Computed values

Calculations on Fe2OCl4 in P-1 with r²SCAN+U+rVV10 yield a formation energy of -1.1 eV per atom.

Calculations on ScInN2 in R3m (at 5 GPa) with PET-MAD-S 1.6 (machine-learned potential) yield a volume of 15 Å³ per atom.

With r²SCAN+rVV10, we obtain for HfCu2Cs2Te4 in C222 a bulk modulus of 27 GPa.

Calculations on Li4I3Cl in Pm-3m with PBE yield a formation energy of -1.4 eV per atom.

With r2SCAN, we obtain for a (100)-oriented surface of NiRaSi in Cmce (non-spin-polarized) a work function of 1.5 eV.

Calculations on Eu6Sn2NCl in Fm-3m with r2SCAN yield a largest atomic moment of 6.66 μB, a magnetisation of 1.70 T, a size of the spin polarisation at Fermi level of 91 % and a lead of parallel spins over the best other order of 9 meV per magnetic atom.

Calculations on Na2Rb in P-3m1 with PBEsol yield a density of states within about 0.4 eV of the Fermi level of 0.604 states/eV per atom, a shear modulus (Hill average) of 1.34 GPa, a Young's modulus (Hill average) of 3.71 GPa, a highest zone-centre vibration of the computed cell of 93.98 cm⁻¹, a Poisson's ratio (Hill average) of 0.382 and a longitudinal speed of sound in a polycrystal of 2.222 km/s.

Calculations on CaCuZnSi2 in I-4m2 with r2SCAN yield a magnetic moment of 0.0 μB per atom.

With PBEsol with the coupling to phonons, we obtain for Sn2Pb2In in I4/mmm a Sommerfeld coefficient γ of 14.39 mJ/(mol K²).

Calculations on AcLiSb2Se in P4/nmm with PBEsol yield a density of 7.10 g/cm³ and a states at Fermi level of 0.30 per eV per atom.

With r2SCAN, we obtain for the point defect Sb_Te (site 2 of 2) in Mo2SSeTe2 in P3m1 (dopant: Sb, 12.5%) a calculated gap between filled and empty levels of 0.000 eV.

Calculations on LaKTe2 in R-3m with DD-r²SCANH with spin-orbit coupling yield an excess of the least direct gap over the band gap by DD-r2SCANH of 0.66 eV.

As measured, KH9O5 (P21/c) has a volume of 9.34 Å³/atom (diffraction). With r²SCAN+rVV10, we obtain for KOH·4H2O in Amm2 a volume of 8 Å³ per atom.

Calculations on BiPd6Pm in Fm-3m with r2SCAN (remark: 4f moments left out) yield a magnetic moment of 0.0 μB per atom.

With HSEsol, we obtain for CdNaSb in P6_3/mmc a volume of 28 Å³ per atom.

With r²SCAN+U, we obtain for FeMnF6 in C2/c a largest altermagnetic splitting of 0.33 eV.